Simulation summary

Li8Sr3Ca3Si4N12 (P1) (pH: 7) was studied in a Pourbaix diagram (r2SCAN, with tabulated energies of ions and oxides), where its Pourbaix decomposition energy at pH 7 and 1.23 V equals 3.23 eV/atom, its fraction of non-O, non-H atoms dissolved or released as gas at pH 7 and 1.23 V equals 100 % and its Pilling–Bedworth ratio for the O-containing solids formed at pH 7 and 1.23 V equals 0.0.